Calculated properties

Crystal; Space group; Case; Theory; Calculated band gap Eg [eV]; measured
Li4UO5 (lithium uranium oxide); I4/m; -; r2SCAN meta-GGA; 2.4; -
K2AuLiTe2 (potassium gold lithium telluride); C2/m; -; LDA (VWN); 1.4; -
Li3BP2O8; P-1; -; HSE06 hybrid DFT; 8.3; -
FePSe; P2_1/c; -; HSE06 hybrid DFT; 1.1; -
La6Rh20P13 (lanthanum rhodium phosphide); P-3; -; r2SCAN meta-GGA; 0.0; -
B20 CoSi; P213; -; MS2; 0.0; -
intermetallic NbIrCo2; P4/mmm; -; HSEsol; 0.0; -
β-trilithium antimonide; -; -; rMS-RPBEl; 0.9; band gap = 1.25 eV (β)
intermetallic HfIrCu; Cmcm; biaxially strained by -0.8% in the (010) plane; HSE12+SOC; 0.0; -
Y8SiP3Te4; R-3m; -; r2SCAN+rVV10; 0.0; -
thorium oxide selenide; P4/nmm; r2SCAN-optimized structure; r2SCAN with spin-orbit coupling; 1.0; band gap = 1.65 eV (single crystal, single-crystal optical absorption)
BaTlInAs2; C2/m; -; HSE06 hybrid DFT; 0.3; -